Simulation summary

The (11-20) face of CoCu2 [P-3m1] (3.7 Å thick film) was studied in GGA-PBE, where its magnetic moment per atom equals 0.62 Bohr magnetons per atom. Within r2SCAN+rVV10, BaLa2C6 [I4/mmm] is found to have a magnetic moment per atom of 0.00 Bohr magnetons per atom. Within GGA-PBEsol, InGa2As3 [I-4m2] is found to have a unit-cell edge length a of 4.102 angstrom, a unit cell dimension c of 17.46 angstrom, a density ρ of 5.417 g/cm^3 and an average nearest-neighbor distance ⟨d_NN⟩ of 2.491 angstrom. Ce3ZrO8 [P4/mmm] was studied in MACE-MPA-0+D3(BJ) (machine-learned potential), where its lowest Γ-point phonon frequency excluding acoustic modes (imaginary reported as negative) equals 63.50 cm^-1. zinc-blende GaAs [F-43m] was studied in HSE06 hybrid DFT, where its calculated E_g equals 1.40 eV. Experimentally, it has a band gap of 1.42 eV (zincblende, 300 K, spectroscopic ellipsometry). Within r2SCAN meta-GGA, Nb7B4C4 [Immm] is found to have a density ρ of 7.51 g/cm^3, a signed distance to the hull of all other phases (positive above) of -21 meV atom⁻¹, an E_coh of 7.44 eV per atom and a density of states at the Fermi level of 0.19 per eV per atom. TiNb2B4 [Immm] was studied in GGA-PBE, where its modulus of rigidity (G) equals 216 GPa and its Young's modulus (Y) equals 508 GPa. Within r2SCAN+U, RaBaFeWO6 [P42/mmc] is found to have a max. atomic moment of 3.52 μB, a magnetization of 0.00 T and an energy change from FM to the most stable non-FM ordering of -1 meV per magnetic atom.